DFT results

Within DFT (r2SCAN), La2SiO5 (P21/c) is found to have a volume of 15 Å³ per atom.

Hole-type charge carriers in tetragonal SrSbSe2F (P4/nmm, no. 129) was studied in HSE06 with spin–orbit coupling, where its highest power factor over relaxation time (300 K) equals 9.4 ×10¹⁰ W/(m K² s), its highest power factor over relaxation time (600 K) equals 17 ×10¹⁰ W/(m K² s) and its highest power factor over relaxation time (900 K) equals 44 ×10¹⁰ W/(m K² s).

orthorhombic Ba2SnP2 (Immm, no. 71) was studied in RPA@r2SCAN, where its energy of formation equals -0.9 eV per atom.

Within r2SCAN with HSE06 band edges, a Cl atom occupying an O lattice site in alpha-ZnP2O6 (Wyck. 8f, x/a = 0.15, y/b = 0.26, z/c = 0.19) is found to have a transition level above valence band (+1/-1) of 4.82 eV and a transition level below conduction band (+1/-1) of 2.26 eV.

hexagonal NbC (P-6m2, no. 187) was studied in TPSS, where its volume equals 12 Å³ per atom. Experimentally, NbC (Fm-3m) has a volume of 11.16 Å³/atom (diffraction).

Within DFT (r2SCAN), orthorhombic MgAlVO4 (Cmcm, no. 63) is found to have a bulk modulus of 181 GPa.

Within DFT (r2SCAN), orthorhombic ZrRh (Pnma, no. 62) is found to have a plasma energy (a) of 3.2 eV, a plasma energy (b) of 3.4 eV and a plasma energy (c) of 2.8 eV.

Au on Al's site in amorphous Al2O3 (mean over sites) was studied in hybrid DFT (HSE06) (remark: this method failed its lab check; a learned potential made the glass), where its effective correlation energy U (charge -1) equals 0.48 eV.

tetragonal V4Co5Sb5 (I-4, no. 82) was studied in DFT (r2SCAN), where its energy of formation equals -0.2 eV per atom.

Within DFT (r2SCAN), the (310) surface of La5Hg2 (C2/c) is found to have a surface energy of 0.8 J/m².

Within DFT (r2SCAN), rhombohedral ScZr3Fe8 (R3m, no. 160) is found to have an electrons per atom (filled shells, Sc 3d) of 1.9, a band centre from the Fermi level (filled shells, Sc 3d) of -1.87 eV, an electrons per atom (filled shells, Zr 4d) of 3.2, a band centre from the Fermi level (filled shells, Zr 4d) of -2.30 eV, an electrons per atom (filled shells, Fe 3d) of 6.8 and a band centre from the Fermi level (filled shells, Fe 3d) of -2.50 eV.

A neutral vacant La site (next to 8 Si and 4 Zn) in tetragonal LaZnSi (I-4m2, no. 119) (30-atom supercell, elemental reference states) was studied in PET-OMAD-S (machine-learned potential), where its defect formation energy equals 3.2 eV.

Within DFT (r2SCAN), HfIr2Zn (P4/mmm) is found to have an elastic constant (C11) of 311 GPa, an elastic constant (C12) of 168 GPa, an elastic constant (C13) of 202 GPa, an elastic constant (C33) of 297 GPa, an elastic constant (C44) of 110 GPa and an elastic constant (C66) of 137 GPa.

VBiO5 (C2/c) was studied in DFT (PBEsol), where its theoretical band gap equals 0.9 eV.

Within DFT-LDA, the (110) surface of Mg4ZrAg5 (P4/mmm) (9.0 Å film) (remark: doubtful: it includes the strain energy of another functional's geometry) is found to have a surface energy of 1.2 J/m².

monoclinic Cr4OF11 (P2, no. 3) was studied in r2SCAN+U, where its electron mass (along c) equals 1.6 m_e, its electron mass (normal to the bc plane) equals 18 m_e and its electron mass (along b) equals 35 m_e.